First-principles data

Ca3PdSn3 in C2/m, 119Sn Mössbauer spectrum by DFT (r2SCAN) → average isomer shift relative to CaSnO3 or SnO2 1.94 mm/s
corundum aluminum(III) oxide in R-3c, rhombohedral, vacancy-mediated chlorine diffusion on the oxygen sublattice, q = +1 by hybrid DFT (HSE06) (remark: At the highest saddle the closed shell isn't the lowest electronic state) → 2D migration barrier in the (0 0 1) plane 5.04 eV, maximum E_saddle among steps that move the dopant 4.74 eV
Sb2B2P3As in P3m1, trigonal, lattice fixed to that of Al2B2P3As by hybrid DFT (HSE06) → theoretical electronic band gap 0.0 eV
MgAl2GeN4 in I-42m, tetragonal by hybrid DFT (HSE06) → high-frequency dielectric constant 4.38, refractive index (RI) 2.09, linear birefringence 0.044, below-gap reflectance 0.125, electronic part of the polarisability (α_el) 11.2 Å³ per formula unit
Ta2WTiC4 in I-4m2, (100) surface, 4.4 Å film by DFT-PBEsol (remark: doubtful) → work function 3.5 eV
CaLaSb4 in Cmmm, orthorhombic by r2SCAN+rVV10 → mean net atomic charge of Ca from Bader analysis 1.41 e, mean net atomic charge of La from Bader analysis 1.58 e, mean net atomic charge of Sb from Bader analysis -0.75 e
RuIrF6 in R-3, rhombohedral, (0001) surface plane, terminated by half a layer of Ir, with 3 F beneath by DFT (r2SCAN) → surface energy per unit area 1.0 J m⁻²
LaWN3 in C2/c by hybrid DFT (HSE06) → theoretical direct band gap 3.45 eV, theoretical SOC-corrected band gap 3.39 eV, theoretical minimum direct band gap with spin-orbit coupling 3.42 eV [observed: LaWN3 (R3c): smallest direct gap = 2.2 eV (powder), band gap = 1.2 eV (powder)]
Pd3AuZn8 in C2/m, monoclinic by DFT (r2SCAN) → N(E_F) 0.28 per eV per atom
Bi2NiHfO6 in P21/c, monoclinic by r2SCAN+U → energy offset ΔE to the next same-spin valence band 0.00 eV
Tl2Pb2NpO6 in C2/m by DFT (r2SCAN) → m_e* (⊥ ab) 0.94 m_0, electron effective mass m_e* along the a direction 1.2 m_0, electron m* (∥ b) 1.7 m_0
Ti2MnRh in P4/mmm by DFT (r2SCAN) → Tc with μ* = 0.10 0.00 K, Tc with μ* = 0.16 0.00 K